[DFT (r2SCAN)] Bi1 In1 N2 Zr4 in P6̄m2: bulk modulus B_0 = 135 GPa
[DFT (r2SCAN)] lead chloride (PbCl₂) in Fm3̄m: bulk modulus B_0 = 42 GPa; vs experiment: PbCl2 (orthorhombic, Pnma): bulk modulus 28.94 GPa (298 K, adiabatic, Hill average of single-crystal constants, Brillouin scattering elastic constants)
[DFT (r2SCAN)] Nb4 Rh5 Ti1 in P4/mmm: bulk modulus B_0 = 231 GPa
[MACE-MPA-0 (machine-learned potential)] Cu2 Mo1 Ni1 in P4mm: bulk modulus B_0 = 171 GPa
[r2SCAN+rVV10] Ac1 Na1 S2 in I4₁/amd: bulk modulus B_0 = 44 GPa
[PET-OMat-S+D3(BJ) (machine-learned potential)] C3 Sn5 in I4̄2m: bulk modulus B_0 = 87 GPa
[DFT (r2SCAN)] molybdenum mononitride (MoN) in Pm3̄m: bulk modulus B_0 = 334 GPa; vs experiment: MoN (P63mc): bulk modulus 345 GPa (powder, synchrotron X-ray diffraction in a diamond anvil cell)
[DFT (r2SCAN)] ScHfSnC in P63mc: bulk modulus B_0 = 122 GPa
[DFT (r2SCAN)] N1 Pa1 S1 in P4/nmm: bulk modulus B_0 = 157 GPa
[DFT (r2SCAN)] C3 Cr1 Nb1 Sc2 in Cmcm: bulk modulus B_0 = 187 GPa
[DFT (r2SCAN)] K1 O2 Y1 in R3̄m: bulk modulus B_0 = 89 GPa
[r2SCAN+U] Ca1 F6 Mg1 Ni1 in P3̄1c: bulk modulus B_0 = 85 GPa
[DFT (r2SCAN)] Au7 Ca3 Ge4 in Imm2: bulk modulus B_0 = 89 GPa
[PET-OMat-S (machine-learned potential)] PbSi6C in P3m1: bulk modulus B_0 = 51 GPa
[r2SCAN+rVV10] HfTe2Se3 in Cmcm: bulk modulus B_0 = 26 GPa
[r2SCAN+rVV10] Cu1 Se4 Tl2 V1 in P2/c: bulk modulus B_0 = 26 GPa